r2SCAN+rVV10 run on trigonal GeO2(10-10)/InF3(01-12) junction finished: shortest distance across = 1.78 Å
r2SCAN meta-GGA run on KRhO2 [No. 194] finished: calculated least direct gap = 2.03 eV
r2SCAN meta-GGA run on Mg2RhPt [P4/mmm] finished: colour CIELAB (L*) = 86, colour CIELAB (a*) = -2, colour CIELAB (b*) = 9, colour CIELAB (C*) = 9
r2SCAN+rVV10 run on C6H3ClF3NO [P21/c] finished: volume = 11.3 Å³/atom [experiment: volume = 11.95 Å³/atom (120 K, diffraction)]
r2SCAN+U run on Sr3CaMnO6 [R-3c], at 300 K finished: lattice thermal conductivity within one 100 nm grain (a) = 3.8 W/(m K), lattice thermal conductivity within one 100 nm grain (b) = 3.8 W/(m K), lattice thermal conductivity within one 100 nm grain (c) = 6.4 W/(m K)
r2SCAN+U run on α-quartz-type iron phosphate [No. 152] finished: volume = 13.8 Å³/atom [experiment: volume = 13.62 Å³/atom (173 K, diffraction)]
r2SCAN+rVV10 run on NiAs-type PtSb [No. 194], no spin finished: calculated band gap = 0.00 eV [experiment: PtSb (B8_1, P63/mmc): band gap = 0 eV (a metal, no gap)]
r2SCAN+rVV10 run on C18H15Cl3O2 [No. 2] finished: energy above hull = 191 meV/atom, cohesive energy = 4.99 eV/atom, density = 1.51 g/cm³
HSE06 hybrid DFT run on Cd2PdPtH8 [No. 12] finished: calculated band gap = 0.00 eV
r2SCAN meta-GGA run on nickel monoaluminide [No. 148] finished: absorption of a small sphere in water (400 to 700 nm) = 14 μm²/μm³, absorption of a small sphere in water (700 to 1350 nm) = 5.3 μm²/μm³
r2SCAN+rVV10 with HSE06 band edges run on ZrSiO4(100) (zircon type) with a Nb(110) overlayer finished: electron barrier = 1.75 eV
r2SCAN meta-GGA run on Cu2Au8Sn [No. 12] finished: reflectance (450 nm) = 57 %, reflectance (550 nm) = 63 %, reflectance (633 nm) = 75 %, reflectance (650 nm) = 76 %